Simulation summary

- LaY2In (P4/mmm): HSE12s lowest Γ-point phonon frequency excluding acoustic modes (imaginary reported as negative) 79.22 cm^-1
- ordered RuI1.5Br1.5 (Pm): r2SCAN+rVV10 optical dielectric constant (real part, 633 nm) 8.3, imaginary part of the dielectric function at 633 nm 5.3
- SrZnAg (P-6m2), fixed SrAuAg cell: r2SCAN density of electronic states g(E) within roughly 0.2 eV on either side of the Fermi level 0.615 states/eV per atom, direction-averaged ωp 5.366 eV, free-carrier plasma energy in the ab plane 5.838 eV, ħω_p,c 4.268 eV, direction-averaged ρλ 14.64 10⁻¹⁶ Ω m², in-plane ρ0 × λ (⊥ c) 12.56 10⁻¹⁶ Ω m²
- CrTiSbO6 (P42nm): HSE06 calculated VBM–CBM gap 3.36 eV
- Mg4CuZn (I422), (100) surface, 16.4 Å film: HSE06 (remark: doubtful) density of electronic states g(E) within roughly 0.2 eV on either side of the Fermi level 0.369 states/eV per atom
- CoTa2S6 (C2/m): r2SCAN+rVV10 bulk elastic modulus 47 GPa
- PbHfO3/BaTiO3 on PbHfO3(001): a dielectric-dependent hybrid + SOC (remark: this method failed a lab check: barrier for electrons) CBO (second layer − the first layer) -0.925 eV
- TaV4CoGa4 (P4/m): r2SCAN net magnetic moment μ 0.00 μ_B/atom
- C24H20Mn3N10O10 (P-1): HSE06 calculated VBM–CBM gap 2.93 eV
- BaPd2SnS4 (I-42m): r2SCAN N(EF) with SOC 0.22 per eV per atom
- ReO3-type scandium trifluoride: LDA cell volume per atom 15.6 Å^3/atom [observed: volume 16.15 Å³/atom (300 K, diffraction)]
- InAsF6 (R-3): r2SCAN indium phonon band centre 44 cm^-1, arsenic phonon band centre 341 cm^-1, fluorine phonon band centre 333 cm^-1
- Al(111)/monolayer InSe: r2SCAN+rVV10 ideal work of separation (unrelaxed) 0.343 J m⁻², interface distance d 3.24 Å, WF of the contact 4.16 eV, change in E_vac after adding the 2D layer 0.145 eV
- V3NbRu2 (P4/mmm): PET-OMAD-S (machine-learned potential) elastic stiffness coefficient c44 73.48 GPa, Voigt-Reuss-Hill Poisson ratio ν_VRH 0.349, polycrystalline longitudinal sound velocity 5.902 km s⁻¹, polycrystalline shear wave velocity 2.841 km s⁻¹, θD^el 397.0 K
- V12GaGe3 (Pmmm): r2SCAN Ga-site Vzz -0.33 ×10²¹ V/m², EFG asymmetry (Ga) 0.78, unsigned quadrupole coupling constant (QCC) of Ga 1.36 MHz, position of the highest-frequency peak in the gallium NQR spectrum 0.745 MHz
- MnAl7Nb8O31F (Cm): r2SCAN modulus of rigidity 73 GPa, Young's modulus E 194 GPa